Calculations on AlB$_3$P$_4$ (space group Cm, #8) with DFT-r2SCAN yield an average linear CTE at 300 K of 3.035 ppm/K, a Grüneisen coefficient at a temperature of 300 K of 0.604, a heat capacity at 300 K under constant pressure of 134.80 J/(mol K) and an absolute entropy at 298.15 K of 105.52 J/(mol K).

Experiment gives NbN (phase not stated) a Sommerfeld coefficient of 2.6 mJ/(mol K²) (low-temperature specific heat). Calculations on NbN (niobium mononitride) (space group Fm$\bar{3}$m, #225) with PBEsol+DMFT yield an electronic specific heat coefficient of 2.416 mJ/(mol K²).

In experiments on LaGe (Pnma), the Sommerfeld coefficient is 5 mJ/(mol K²) (from the heat capacity, on a single crystal). Calculations on LaGe (space group Pnma) with DFT-r2SCAN yield an energy above the convex hull of 14 meV/atom, a cohesive energy of 4.83 eV atom⁻¹, a DOS at E$_F$ of 0.74 per eV per atom, an unenhanced Sommerfeld coefficient γ of 3.50 mJ/(mol K²) and a mass density of 6.51 g/cm3.

Calculations on non-crystalline NbSi (atomic ratio Nb:Si = 70:30) with DFT-r2SCAN (remark: a learned potential made the glass) yield a lattice vibrational entropy at 300 K of 3.48 k_B per atom and a zero-point energy of 39.6 meV/atom.

Calculations on Ta$_2$GeB (space group P6$_3$/mmc, #194) with DFT-r2SCAN yield an energy above the convex hull of 69 meV/atom, a cohesive energy of 7.05 eV atom⁻¹, a DOS at E$_F$ of 0.43 per eV per atom, an unenhanced Sommerfeld coefficient γ of 4.00 mJ/(mol K²), a mass density of 12.6 g/cm3 and an E$_{form}$ (SOC) of -0.554 eV atom⁻¹.

Calculations on Al$_2$Pt$_3$Ni (space group Cmmm, #65) with DFT-r2SCAN yield an energy above the convex hull of 2 meV/atom, a cohesive energy of 5.66 eV atom⁻¹, a DOS at E$_F$ of 0.38 per eV per atom, an unenhanced Sommerfeld coefficient γ of 5.34 mJ/(mol K²), a mass density of 14.06 g/cm3 and an E$_{form}$ (SOC) of -0.820 eV atom⁻¹.

Calculations on Al$_4$Pt$_2$MoW (space group Pmmm, #47) with PBEsol+DMFT yield an electronic specific heat coefficient of 14.032 mJ/(mol K²).

Calculations on Hf2Zr3NbN6 (space group C2/m) with DFT-r2SCAN yield an energy above the convex hull of 60 meV/atom, a cohesive energy of 7.21 eV atom⁻¹, a DOS at E$_F$ of 0.31 per eV per atom, an unenhanced Sommerfeld coefficient γ of 8.8 mJ/(mol K²), a mass density of 9.56 g/cm3 and an E$_{form}$ (SOC) of -1.799 eV atom⁻¹.